DFT results

r2SCAN gives LaTaPt2Sn2 (space group No. 31) an average volume per atom of 23.4 Å³ per atom.
r2SCAN-L gives BeO (space group P42/mnm) an average volume per atom of 7.2 Å³ per atom. As measured, it has a volume of 6.97 Å³/atom (diffraction).
GFN1-xTB (tight binding) predicts that 2H-WS2 (space group No. 194) ((0001)-plane biaxial strain: +2%) (remark: doubtful: it relaxed to a cell whose proportions differ from the given one's by over 8%) has an average volume per atom of 17.6 Å³ per atom. In experiments on unstrained WS2 (P63/mmc), the volume is 17.68 Å³/atom (diffraction).
r2SCAN predicts that K2U2O7 (space group P21/c) has an average volume per atom of 16.8 Å³ per atom. Experimentally, K2U2O7 (P21) has a volume of 15.93 Å³/atom (diffraction).